| Compound | Space group | Case | measured | Functional | Result |
|---|---|---|---|---|---|
| MgZr₃N | Pm3̄m, #221 | - | - | PBEsol | softest optical mode frequency at q = 0 (negative if unstable) 175.1 cm⁻¹; mean linear thermal expansivity at 300 K 6.447 ×10⁻⁶ K⁻¹; Grüneisen coefficient at a temperature of 300 K 1.291; constant-pressure heat capacity at 300 K 111.25 J/(mol K); entropy at 298.15 K 136.45 J/(mol K) |
| SnHfSi₂O₈ | C2/m, #12 | - | - | PET-OMAD-S (machine-learned potential) | softest optical mode frequency at q = 0 (negative if unstable) 92.85 cm⁻¹; mean linear thermal expansivity at 300 K 4.538 ×10⁻⁶ K⁻¹; Grüneisen coefficient at a temperature of 300 K 1.148; constant-pressure heat capacity at 300 K 208.8 J/(mol K); entropy at 298.15 K 175.6 J/(mol K) |
| CaCrO4 | I41/amd | at 2.5 GPa | CaCrO4 (I41/amd) at ambient pressure: linear thermal expansion coefficient = 20.6 10⁻⁶/K (powder, along c, 298 to 848 K, variable-temperature X-ray diffraction); CaCrO4 (tetragonal, I41/amd) at ambient pressure: standard entropy = 134 J/(mol K) | PBEsol | softest optical mode frequency at q = 0 (negative if unstable) 28.69 cm⁻¹; mean linear thermal expansivity at 300 K 5.123 ×10⁻⁶ K⁻¹; Grüneisen coefficient at a temperature of 300 K 0.609; constant-pressure heat capacity at 300 K 109.62 J/(mol K); entropy at 298.15 K 119.10 J/(mol K) |
| Sc6Ga2C | Fm-3m | - | - | PET-OMAD-S (machine-learned potential) | softest optical mode frequency at q = 0 (negative if unstable) 52.64 cm⁻¹; mean linear thermal expansivity at 300 K 10.58 ×10⁻⁶ K⁻¹; Grüneisen coefficient at a temperature of 300 K 1.190; constant-pressure heat capacity at 300 K 204.30 J/(mol K); entropy at 298.15 K 265.59 J/(mol K) |
| ordered In₀.₇₅Ga₀.₂₅Sb | I4̄2m, #121 | - | - | PET-OMAD-S (machine-learned potential) | softest optical mode frequency at q = 0 (negative if unstable) 40.12 cm⁻¹; mean linear thermal expansivity at 300 K 5.685 ×10⁻⁶ K⁻¹; Grüneisen coefficient at a temperature of 300 K 0.603; constant-pressure heat capacity at 300 K 48.36 J/(mol K); entropy at 298.15 K 86.80 J/(mol K) |
| B2AsP | P-4m2 | - | - | r2SCAN | softest optical mode frequency at q = 0 (negative if unstable) 261.0 cm⁻¹; mean linear thermal expansivity at 300 K 3.471 ×10⁻⁶ K⁻¹; basal-plane linear expansion coefficient α_⊥ at 300 K 3.407 ×10⁻⁶ K⁻¹; linear thermal expansivity along c at 300 K 3.599 ×10⁻⁶ K⁻¹; Grüneisen coefficient at a temperature of 300 K 0.783; constant-pressure heat capacity at 300 K 63.36 J/(mol K) |
| RuTe2 | Pa-3 | at 3 GPa | RuTe2 (Pa-3) at ambient pressure: heat capacity = 72.42 J/(mol K) (powder, 298.15 K, adiabatic calorimetry), standard entropy = 94.95 J/(mol K) (powder, 298.15 K, adiabatic calorimetry) | r2SCAN | softest optical mode frequency at q = 0 (negative if unstable) 106.7 cm⁻¹; mean linear thermal expansivity at 300 K 6.605 ×10⁻⁶ K⁻¹; Grüneisen coefficient at a temperature of 300 K 1.495; constant-pressure heat capacity at 300 K 71.19 J/(mol K); entropy at 298.15 K 95.22 J/(mol K) |
| HfSn₂GeO₈ | C2/m, #12 | - | - | PET-OMAD-S (machine-learned potential) | softest optical mode frequency at q = 0 (negative if unstable) 82.90 cm⁻¹; mean linear thermal expansivity at 300 K 4.125 ×10⁻⁶ K⁻¹; Grüneisen coefficient at a temperature of 300 K 0.899; constant-pressure heat capacity at 300 K 226.1 J/(mol K); entropy at 298.15 K 218.9 J/(mol K) |
| Mg₂Si₂P₃As | C2, #5 | - | - | PET-OMAD-S (machine-learned potential) | softest optical mode frequency at q = 0 (negative if unstable) 95.20 cm⁻¹; mean linear thermal expansivity at 300 K 4.671 ×10⁻⁶ K⁻¹; Grüneisen coefficient at a temperature of 300 K 0.573; constant-pressure heat capacity at 300 K 170.56 J/(mol K); entropy at 298.15 K 198.40 J/(mol K) |
| low quartz (SiO₂) | - | - | linear thermal expansion coefficient = 13 10⁻⁶/K (quartz, 293 K), linear thermal expansion coefficient = 14 10⁻⁶/K (low quartz, in the basal plane), linear thermal expansion coefficient = 7.97 10⁻⁶/K (α-quartz, single crystal, along c), Grüneisen parameter = 0.69 (α-quartz, single crystal, 298 K), heat capacity = 44.4 J/(mol K) (298.15 K, evaluated compilation) | PET-OMAD-S (machine-learned potential) | softest optical mode frequency at q = 0 (negative if unstable) 123.2 cm⁻¹; mean linear thermal expansivity at 300 K 5.562 ×10⁻⁶ K⁻¹; basal-plane linear expansion coefficient α_⊥ at 300 K 4.613 ×10⁻⁶ K⁻¹; linear thermal expansivity along c at 300 K 7.462 ×10⁻⁶ K⁻¹; Grüneisen coefficient at a temperature of 300 K 0.287; constant-pressure heat capacity at 300 K 45.69 J/(mol K) |
| BaAs2Bi | C2/m | - | - | PBEsol | softest optical mode frequency at q = 0 (negative if unstable) 26.70 cm⁻¹; mean linear thermal expansivity at 300 K 15.79 ×10⁻⁶ K⁻¹; Grüneisen coefficient at a temperature of 300 K 1.157; constant-pressure heat capacity at 300 K 98.88 J/(mol K); entropy at 298.15 K 190.56 J/(mol K) |
| HfPdSi | P6̄2m, #189 | - | - | r2SCAN | softest optical mode frequency at q = 0 (negative if unstable) 90.60 cm⁻¹; mean linear thermal expansivity at 300 K 9.073 ×10⁻⁶ K⁻¹; Grüneisen coefficient at a temperature of 300 K 2.047; constant-pressure heat capacity at 300 K 70.47 J/(mol K); entropy at 298.15 K 95.79 J/(mol K) |
| Ti₂Sn | P6₃/mmc, #194 | - | - | PBEsol | softest optical mode frequency at q = 0 (negative if unstable) 66.22 cm⁻¹; mean linear thermal expansivity at 300 K 10.68 ×10⁻⁶ K⁻¹; basal-plane linear expansion coefficient α_⊥ at 300 K 8.744 ×10⁻⁶ K⁻¹; linear thermal expansivity along c at 300 K 14.55 ×10⁻⁶ K⁻¹; Grüneisen coefficient at a temperature of 300 K 1.798; constant-pressure heat capacity at 300 K 72.60 J/(mol K) |
| CaMgSi | P4/nmm, #129 | - | - | PET-OMAD-S (machine-learned potential) | softest optical mode frequency at q = 0 (negative if unstable) 141.1 cm⁻¹; mean linear thermal expansivity at 300 K 15.65 ×10⁻⁶ K⁻¹; basal-plane linear expansion coefficient α_⊥ at 300 K 18.53 ×10⁻⁶ K⁻¹; linear thermal expansivity along c at 300 K 9.897 ×10⁻⁶ K⁻¹; Grüneisen coefficient at a temperature of 300 K 1.363; constant-pressure heat capacity at 300 K 70.02 J/(mol K) |
| Ti₃C₂N | I4/mmm, #139 | - | - | r2SCAN | softest optical mode frequency at q = 0 (negative if unstable) 258.0 cm⁻¹; mean linear thermal expansivity at 300 K 6.059 ×10⁻⁶ K⁻¹; Grüneisen coefficient at a temperature of 300 K 1.700; constant-pressure heat capacity at 300 K 106.50 J/(mol K); entropy at 298.15 K 80.40 J/(mol K) |
| InGa₂SbAs₂ | Cm, #8 | - | - | PBEsol | softest optical mode frequency at q = 0 (negative if unstable) 53.26 cm⁻¹; mean linear thermal expansivity at 300 K 5.630 ×10⁻⁶ K⁻¹; Grüneisen coefficient at a temperature of 300 K 0.656; constant-pressure heat capacity at 300 K 142.26 J/(mol K); entropy at 298.15 K 224.88 J/(mol K) |